Calculated properties

Formula; Symmetry; System; Method; Computed bandgap energy [eV]; lab value
K2ZnTe2; Ibam; -; r2SCAN+D4; 2.40; band gap 3.0 eV (powder, optical)
Hg2Zn4S5Se; R3m; +2% (0001) biaxial strain, out-of-plane dimension fixed; hybrid DFT (HSE06); 1.50; -
CaZn7O8; P3m1; +2.25% (10-10) biaxial strain, out-of-plane dimension fixed; PBE0; 3.36; -
CaPdAuZn; R3m; -; hybrid DFT (HSE06); 0.00; -
double perovskite NaLa2OsO6; -; -; hybrid DFT (HSE06); 2.61; -
CoP2O6; P-31m; on the lattice of CoAs2O6; hybrid DFT (HSE06); 5.00; -
CoAl6; R-3m; -; PBEsol+SOC; 0.00; -
Rb2Au2SeS; Amm2; -; r2SCAN50; 5.21; -
Mn6O5F7; P1; -; hybrid DFT (HSE06); 2.01; -
MnHf3Te4; P-3m1; -; r2SCAN+rVV10; 0.00; -
GeH; R-3m; constrained to the SiH lattice; HSE06+D3; 2.40; -
Zr3TiV2Ge4; Amm2; -; HISS+SOC; 0.00; -
Ta2V0.667Ni0.333O6; P4_2/mnm; random-alloy phase; hybrid DFT (HSE06); 1.58; -
HfAuAl; P-6m2; -; DFT-PBEsol; 0.00; -
Ru3GaAl2; Cmmm; -; DFT (r2SCAN); 0.00; -
Cs2W3O9(TeO3); P6_3; -; hybrid DFT (HSE06); 4.09; -
La2YIn3Te6; C2/m; -; hybrid DFT (HSE06); 0.47; -
NbCo2Zn; Fm-3m; -; DFT (r2SCAN); 0.00; -
LiBSe2; I-42d; pressurized to 3 GPa; BLYP; 2.31; -
Ag7AsS6; P2_13; based on the r2SCAN crystal structure; HSE06 with spin-orbit coupling; 1.45; -
Li2CrOCl5; Cm; -; hybrid DFT (HSE06); 2.62; -
KBaGd2ONI4; C2/m; -; hybrid DFT (HSE06); 1.90; -
Cs2RbHf3Ge3SbO16; Cc; -; r2SCANh; 5.21; -
C2Sb2O6S2; C2/c; at 6 GPa; HSE12s; 2.44; -